Calculated properties

Ga5Sn (Immm) was studied in r²SCAN, where its volume per atom equals 20 Å3/atom.
NiV₂Ge (P2₁/m, monoclinic) was studied in r²SCAN, where its shear elastic modulus equals 85.4 GPa, its Young's modulus of elasticity equals 218 GPa, its Poisson's coefficient ν equals 0.28, its mass density equals 7.61 g/cm3, its incompressibility K equals 163 GPa and its universal anisotropy index A^U equals 0.26.
Within PET-MAD-S 1.6 (machine-learned potential), CuAuV₂ (P4mm, tetragonal) is found to have a lowest zone-center optical phonon frequency (negative if imaginary) of 136.9 cm⁻¹.
a (210)-oriented Ru₂LaSrO₆ surface (Pmn2₁, orthorhombic) was studied in r²SCAN, where its work function φ equals 3.8 eV.
Within r²SCAN+rVV10, ordered Rb₀.₃₇₅K₀.₅Na₀.₁₂₅Cl (R3̄m, rhombohedral) is found to have a valence-band separation Ev1 − Ev2 of 0.00 eV.
FrCsAu6Se4 (C2/m) (+1.6% biaxial strain in the (010) plane) was studied in HSE06, where its calculated VBM–CBM gap equals 2.9 eV.
Within r²SCAN, ScRh2Sn (Fm-3m) is found to have an abs(m_spin) on Rh (SOC) of 0.36 μ_B and a total spin magnetization with SOC of 0.74 μB per formula unit.
Within r²SCAN, GaIrFe₆ (R3̄m, rhombohedral) is found to have an abs(m_spin) on Ir (SOC) of 0.91 μ_B and a total spin magnetization with SOC of 17.43 μB per formula unit.
2H-MoTe₂ (P6₃/mmc, hexagonal) (+1% uniaxial strain along [0001]) was studied in rVV10 (remark: without LO-TO splitting), where its highest phonon wavenumber at q = 0 (without LO–TO splitting) equals 273 cm⁻¹. When unstrained MoTe2 (P63/mmc) is measured, the highest zone-centre phonon is 290 cm⁻¹ (micro-Raman).
FrH₂Cl₃ (C2/c, monoclinic) was studied in r²SCAN+rVV10, where its energy above the convex hull equals 0.0 meV/atom, its mass density equals 3.76 g/cm3 and its ΔEf with SOC equals -1.225 eV/atom.
Within r²SCAN, NbTiB₂ (Amm2, orthorhombic) is found to have an energy released on reaction with solid magnesium of 0.00 eV per Mg atom and a first-stage gravimetric Mg uptake capacity of 0.0 %.
V₄NbZr (F4̄3m, cubic) was studied in PET-OMat-S (machine-learned potential), where its polycrystalline longitudinal sound velocity equals 4.809 km/s, its transverse elastic wave velocity in the polycrystal equals 1.300 km/s and its elastic-constant Debye temperature TD equals 175.8 K.